crystal	symmetry	theory	volume [A^3/atom]	experiment
tetragonal K2Na2VMo3O12	No. 99	DFT (r2SCAN)	11.5	-
CrFePt6	P4/mmm	DFT (r2SCAN)	14.8	-
hexagonal Pu2O3	-	PET-OMat-S (machine-learned potential)	14.6	volume = 15.21 Å³/atom (diffraction)
monoclinic ordered Ba0.5Ca0.5AuAs	No. 12	DFT (r2SCAN)	24.8	-
monoclinic Fe2Co3In	No. 12	PET-OMat-S (machine-learned potential)	12.8	-
hexagonal Y10Sn3Sb3	No. 189	DFT (r2SCAN)	28.1	-
orthorhombic Ca6Rh2Sn	No. 71	DFT (r2SCAN)	27.9	-
Sr2Ce2Ge2O	I4/mmm	DFT (r2SCAN)	27.5	-
CuAu-ordered GaAlAs2	P-4m2	hybrid DFT (HSE06)	22.9	-
tetragonal Mn3O	No. 129	DFT (r2SCAN)	12.3	-
monoclinic SrCa5	No. 8	DFT (r2SCAN)	45.5	-
monoclinic InMoO4	No. 13	r²SCAN+rVV10	11.7	-